Simulation summary

CaCdBe2F8 (I-4m2) by a hybrid's calculation of manganese's light (HSE06 ΔSCF on r2SCAN+U's structure, scaled to measurement) -> Mn²⁺ emission energy 2.63 eV
Mg3ZnO4 (No. 221) by a hybrid's calculation of manganese's light (HSE06 ΔSCF on r2SCAN+U's structure, scaled to measurement) -> Mn²⁺ emission energy 1.745 eV
MgZn4Se5 (No. 31), ion: Mn2+ by a hybrid's calculation of manganese's light (HSE06 ΔSCF on r2SCAN+U's structure, scaled to measurement) -> Mn²⁺ emission energy 1.8 eV
cadmium cyanamide (No. 166) by a hybrid's calculation of manganese's light (HSE06 ΔSCF on r2SCAN+U's structure, scaled to measurement) -> Mn²⁺ emission energy 1.676 eV
SrZn2O3 (No. 71) by a hybrid's calculation of manganese's light (HSE06 ΔSCF on r2SCAN+U's structure, scaled to measurement) -> Mn²⁺ emission energy 1.572 eV